formula & space group & system & theory & remark & result & measured \\
\hline
β-HgS & F-43m & -0.5% uniaxial strain along [001] & optPBE-vdW & without LO-TO splitting & highest optical phonon frequency at Γ 151 cm-1 & HgS (F-43m): highest zone-centre phonon 177 cm⁻¹ (film, optical spectra) \\
HfNiAs2 & R-3m, #166 & - & r2SCAN+rVV10 & - & ΔEf -0.7 eV/atom & - \\
ZnGa6GeP8 & P-42m, #111 & (103) surface plane & r²SCAN & - & specific surface energy 1.1 J/m² & - \\
Sc3GaAl2 & P4/mmm, #123 & - & r²SCAN & - & imaginary part of the interband dielectric function at 0.5 eV 11; imaginary part of the interband dielectric function at 0.75 eV 14; imaginary part of the interband dielectric function at 1 eV 19; imaginary part of the interband dielectric function at 1.25 eV 28; imaginary part of the interband dielectric function at 1.5 eV 40; imaginary part of the interband dielectric function at 2 eV 29 & - \\
Sc2Hf3ZrN6 & C2/m, #12 & - & r²SCAN & - & shear modulus of elasticity 182 GPa; tensile modulus 440 GPa; negative ratio of transverse to axial strain 0.21; volumetric mass density 9.57 g/cm³; bulk modulus 254 GPa; universal anisotropy index A^U 0.08 & - \\
SrPuH2Cl8 & C2/m, #12 & - & r2SCAN+rVV10 & - & magnetic moment 0.3 μB/atom & - \\
Pm-3m ThRh3(110) on Fm-3m BaO(100), fit 2 & - & - & r2SCAN+rVV10 & - & shortest nearest-neighbour distance across the interface 2.08 Å; interface dipole barrier 2.57 eV & - \\
CsNa2TaSe4 & I-42m & - & HSE & - & calculated smallest direct gap 2.938 eV; directionally averaged hole effective mass (harmonic mean) 1.199 m_0 & - \\
BaCoP & P4/nmm, #129 & - & r2SCAN+rVV10 & - & ΔEf -0.8 eV/atom & - \\
delafossite AgInO2 & R-3m, #166 & uniaxially strained by -2% along [11-20] & r²SCAN & - & calculated electronic band gap 0.7 eV & AgInO2 (R-3m): optical gap 2.1 eV (from a Tauc plot, at an unstated temperature, by diffuse reflectance, on a powder) \\
SrCaMg2Ni & P4/mmm, #123 & - & r²SCAN & - & L* value 78; a* (CIELAB colour) -2; b* coordinate in CIELAB colour space 3; chroma in the CIE L*a*b* colour space 4 & - \\
Zr2Fe3Ga4 & Fmmm, #69 & - & r²SCAN & - & distance between nearest iron atoms 2.52 Å; distance between nearest gallium atoms 2.52 Å; nearest-neighbour bond length d(Zr–Ga) 2.94 Å & - \\
Rb2NaAlH6 & Fm-3m, #225 & - & r²SCAN & - & Rb 4p electron count per atom (filled states) 6.0; occupied Rb 4p band centre relative to the VBM -10.19 eV; Al 3p electron count per atom (filled states) 2.1; occupied Al 3p band centre relative to the VBM -2.38 eV; H 1s electron count per atom (filled states) 1.4; occupied H 1s band centre relative to the VBM -1.80 eV & - \\
VRuRhPt & Pmmm, #47 & - & r²SCAN & - & imaginary part of the interband dielectric function at 0.5 eV 49; imaginary part of the interband dielectric function at 0.75 eV 62; imaginary part of the interband dielectric function at 1 eV 79; imaginary part of the interband dielectric function at 1.25 eV 73; imaginary part of the interband dielectric function at 1.5 eV 65; imaginary part of the interband dielectric function at 2 eV 58 & - \\
ScCd2 & P6/mmm & - & GGA-PBEsol & - & room-temperature resistivity 18 uOhm cm & - \\
La2MnAl3 & R-3m & - & r²SCAN & - & magnetic moment 0.6 μB/atom & - \\